DFT results

InOI (space group Pca2₁)
functional: vdW-DF3-opt2
formation energy: -1.05 eV atom⁻¹

BeEuSi (space group P6₃/mmc)
functional: r²SCAN
net magnetic moment μ: 2.34 μB/atom

hexagonal Na₃P (space group P6₃/mmc)
functional: GGA-PBEsol
lowest zone-center optical phonon frequency (negative if imaginary): 87.24 1/cm

Ni₃Sm₂Ge (space group R3̄m)
functional: GGA-PBE
G: 39.8 GPa
modulus of elasticity: 106 GPa

Hg₄NaAs₃ (space group R3̄m)
functional: r²SCAN
atomic volume: 26.1 Å³/atom

RbBF₄ (space group I4₁/amd)
functional: r²SCAN0
formation energy: -3.34 eV atom⁻¹
experimental value: RbBF4 (Pnma): formation enthalpy = -1880 kJ/mol

GaIn2As2Sb (space group I-4m2)
functional: GGA-PBEsol
atomic volume: 28.3 Å³/atom

Hg₂SiTe₄ (space group I4₁/a)
functional: GGA-PBE
density ρ: 2.56 g cm⁻³
decomposition energy (negative if stable): 62 meV atom⁻¹
atomisation energy per atom: 2.14 eV atom⁻¹

body-centered cubic K, at 2 GPa
functional: r²SCAN+rVV10
atomic volume: 54.5 Å³/atom
experimental value: K (Im-3m) at ambient pressure: volume = 72.23 Å³/atom (78 K, diffraction)

Sn5S7Se3 (space group Cm), sheet, 2 layers
functional: PBE+D3(BJ)
energy of cleavage: 0.36 J/m²

Nb₃MgLiO₉ (space group P3c1)
functional: r²SCAN
density ρ: 4.65 g cm⁻³
atomisation energy per atom: 6.31 eV atom⁻¹

Ga₃InHg (space group I4mm)
functional: r²SCAN
formation energy: 0.08 eV atom⁻¹

SnCdP₂ (space group Pmc2₁)
functional: DFT-LDA
net magnetic moment μ: 0.00 μB/atom

Na₂SeO₃ (space group P6₃)
functional: GGA-PBE
calculated minimum vertical gap between the valence and conduction bands: 4.60 eV

α-Bi₂Pd (space group C2/m)
functional: r²SCAN+rVV10
formation energy: -0.21 eV atom⁻¹

CuNiCo₂ (space group Imm2)
functional: GGA-PBEsol
calculated VBM–CBM gap: 0.00 eV

Al₈CuPt₃ (space group I4/mmm)
functional: r²SCAN, from the optical spectrum
free-carrier plasma energy: 7.24 eV

TiB (space group Cmcm)
functional: r²SCAN
minimum eigenvalue of the electron-phonon resistivity tensor ρe-ph at room temperature: 8.86 μΩ-cm
ratio of the largest to the smallest principal resistivity: 2.85
electrical resistivity due to phonon scattering at 77 K, calculated with Ziman's formula and the r2SCAN functional: 0.66 μΩ-cm
temperature coefficient of resistivity (TCR) due to electron-phonon scattering at room temperature, calculated with r2SCAN: 0.47 % per K
Drude momentum relaxation time at room temperature calculated with r²SCAN: 14.7 fs
Drude plasma frequency calculated with r2SCAN: 4.72 eV

WVCN (space group P3m1)
functional: DFT-LDA
density of states within about 0.2 eV of the Fermi energy: 0.211 states/eV per atom
mean carrier speed at the Fermi energy: 2.866 10⁵ m/s

AlBN₂ (space group Pm)
functional: rev-vdW-DF2
a-axis lattice constant: 3.142 Å
b-axis length: 2.797 Å
cell parameter along the c axis: 4.449 Å
density ρ: 2.853 g cm⁻³
⟨dNN⟩: 1.537 Å
β (conventional cell): 101.6 °

β-Na₃SbS₄
functional: r²SCAN
electron effective mass: 0.94 m₀

VMnNiO₄ (space group Imma)
functional: r²SCAN
atomic volume: 10.6 Å³/atom

Cr₃CaCs₄Cl₁₂ (space group Im3̄)
functional: r²SCAN
density ρ: 3.47 g cm⁻³
decomposition energy (negative if stable): 5 meV atom⁻¹
atomisation energy per atom: 3.56 eV atom⁻¹

SiC (space group P3m1)
functional: GGA-PBEsol
calculated smallest direct gap: 2.743 eV
experimental value: SiC (cubic, F-43m): smallest direct gap = 6.0 eV (300 K)